Calculations on S on Cd's site in CdZn4S5 (P3m1) (site 1a at 0 0 0, in the growth that favours it most) with r2SCAN with HSE06 band edges (remark: further charges may be stable) yield a defect formation energy at mid-gap of 1.61 eV. With r2SCAN meta-GGA, we obtain for Hf3TaC2As2 (P3m1) a hafnium 5d occupation number per atom of 3.0, a tantalum 5d occupation number per atom of 3.8, a carbon 2p occupation number per atom of 3.4, an E_F-referenced center of mass of the occupied C 2p partial DOS of -3.72 eV, an arsenic 4s occupation number per atom of 1.5 and an E_F-referenced center of mass of the occupied As 4s partial DOS of -11.34 eV. With r2SCAN meta-GGA, we obtain for SrMn2AsP (I4mm) (temperature: 300 K) a phonon thermal conductivity of 3.8 W m-1 K-1, a lattice contribution to thermal conductivity in the isotopically pure limit of 3.8 W m-1 K-1, a polycrystalline lattice thermal conductivity (100 nm grain size) of 2.8 W m-1 K-1, a lattice thermal diffusivity of 2.0 mm²/s, an isochoric heat capacity per unit volume of 1.87 MJ/(m³ K) and a specific-heat-weighted anharmonic phonon linewidth in percent of frequency of 1.4. With PBE0, we obtain for a pair made of a magnesium-for-hafnium substitution and fluorine in an interstitial position in monoclinic hafnium oxide (P2_1/c) (remark: Mg_Hf–F_i(-1) can rearrange into a lower defect; Mg_Hf–F_i can rearrange into a lower defect) a trap level E_t − E_v (-/3-) of 2.54 eV. When Rh (Fm-3m) is measured, the band gap is 0 eV (a metal, no gap). Calculations on rhodium with MS2 yield a calculated band gap of 0.0 eV. Calculations on nitrogen hopping between interstitial positions in tin monoxide (P4/nmm) (tetragonal, singly negative) with HSE06 hybrid DFT (remark: In r2SCAN a form with the displaced host atom further from the guest, or the host further rearranged, lies up to 0.5 eV below the lowest compact form) yield a migration barrier within the (0 0 1) plane of 1.62 eV. With r2SCAN+rVV10, we obtain for LiTl2LaCl6 (P2_1/c) a lithium electric field gradient (V_zz) of -0.012 ×10²¹ V/m², a (V_xx − V_yy)/V_zz at the Li site of 0.34, a magnitude of e²qQ/h at the Li site of 0.011 MHz, a position of the highest-frequency peak in the lithium NQR spectrum of 0.006 MHz, a thallium electric field gradient (V_zz) of -3.69 ×10²¹ V/m² and a (V_xx − V_yy)/V_zz at the Tl site of 0.53. With r2SCAN+rVV10, we obtain for NbWS4 (C2/m) a min. optical phonon freq. at Γ (imag. as negative) of 62.91 1/cm. Calculations on the (001) surface of NbNi2Ir (Cmcm) with RPA, on RPBE's structures yield an adsorption energy of CO in the random phase approximation of -1.61 eV. With r2SCAN+U, we obtain for CaMn3O6 (Cmc2_1) a magnetic polarization J of 1.12 T and a spin polarization at E_F of 100 %. Calculations on Y4Pd3Al16 (P4/mmm) with r2SCAN, from the optical spectrum yield a plasma frequency of the conduction electrons of 3.07 eV. With r2SCAN meta-GGA, we obtain for zinc titanium nitride (I-42d) a cell volume per atom of 12 A^3/atom. Calculations on Sc4Zr (I4/m) with DFT (PBEsol) yield a cell volume per atom of 23 A^3/atom. With r2SCAN meta-GGA, we obtain for ordered Cs0.5Li0.5I (P4/nmm) (+3% [001] uniaxial strain, lateral dimensions fixed) an average distance from each atom to its closest neighbor of 3.119 Å, a shortest Li–neighbor distance in the first coordination shell of 2.753 Å and a distance from lithium to the furthest atom in its first coordination sphere of 2.969 Å. With r2SCAN+rVV10 shifted to the HSE06 gap, we obtain for NiPS (Pbcn) a calculated blueshift of the absorption onset from the bandgap of 0.30 eV, a direct absorption edge (α = 10 μm⁻¹) of 2.55 eV, a 589 nm absorption coefficient due to k-conserving transitions of 0.35 per μm and an ideal solar cell efficiency for a 0.5 μm thick absorber with direct absorption only of 16.2 %. Calculations on Ca(OH)I (C2/m) with r2SCAN with spin–orbit coupling yield a valence-band spin splitting Δ_v of 0.00 meV, a valence-band spin-splitting strength α_v of 0.00 eV Å, a spin-splitting energy ΔE (CB) of 0.00 meV and a k-linear conduction-band spin-splitting coefficient of 0.00 eV Å. With HSE06 hybrid DFT, we obtain for samarium trihydride (P-3c1) an intrinsic conductivity per unit relaxation time (σ/τ) at room temperature of 0.00023 ×10¹⁸ per Ω m s, an intrinsic conductivity per unit relaxation time (σ/τ) at T = 600 K of 0.040 ×10¹⁸ per Ω m s and an intrinsic conductivity per unit relaxation time (σ/τ) at T = 900 K of 0.28 ×10¹⁸ per Ω m s. With DFT (PBEsol), we obtain for MnCoNbSi2 (I-4m2) (remark: not the ground state) a stiffness matrix element C44 of 90.31 GPa, a Hill-averaged Poisson ratio of 0.334, a v_L (polycrystal) of 6.780 km/s, a polycrystalline transverse sound velocity of 3.387 km/s and a Θ_D (elastic) of 482.3 K. Calculations on holes in ordered AgAlTe0.5S1.5 (C2) with HSE06 with spin–orbit coupling yield a maximum PF/τ at room temperature of 21 ×10¹⁰ W/(m K² s), a maximum PF/τ at 600 K of 26 ×10¹⁰ W/(m K² s) and a maximum PF/τ at 900 K of 26 ×10¹⁰ W/(m K² s). Calculations on CsBiO3 (R-3) with r2SCAN meta-GGA yield a magnitude of e²qQ/h at the Bi site of 27.1 MHz, a position of the highest-frequency peak in the bismuth NQR spectrum of 4.52 MHz, an oxygen electric field gradient (V_zz) of 10.0 ×10²¹ V/m², a (V_xx − V_yy)/V_zz at the O site of 0.97, a magnitude of e²qQ/h at the O site of 6.20 MHz and a position of the highest-frequency peak in the oxygen NQR spectrum of 1.65 MHz. With HSE06 hybrid DFT, we obtain for a calcium antisite on the germanium site in Ca5Ge3O11 (P-1) (2i position, fractional coordinates 0.45, 0.43, 0.27) a trap level E_t − E_v (3+/2+) of 0.30 eV, a trap depth E_c − E_t (3+/2+) of 4.89 eV, a trap level E_t − E_v (2+/0) of 1.61 eV, a trap depth E_c − E_t (2+/0) of 3.58 eV, a trap level E_t − E_v (0/-) of 2.18 eV and a trap depth E_c − E_t (0/-) of 3.01 eV. With r2SCAN meta-GGA, we obtain for Ti2Ru3Ge (Cmmm) a density of states at the Fermi energy of 0.11 per eV per atom. Calculations on CuAuAl2Te4 (I-4) (at 300 K) with r2SCAN+rVV10 yield a percentage ratio of third-order to harmonic forces under classical thermal sampling of 21, a percentage share of four-phonon interactions in the scattering of heat-conducting phonons of 28 and a coherence contribution to lattice thermal conductivity in percent of 6. With r2SCAN meta-GGA, we obtain for MnMoAs2 (Pmn2_1) (udud magnetic order) a magnetic moment per atom of 0.0 μB per atom.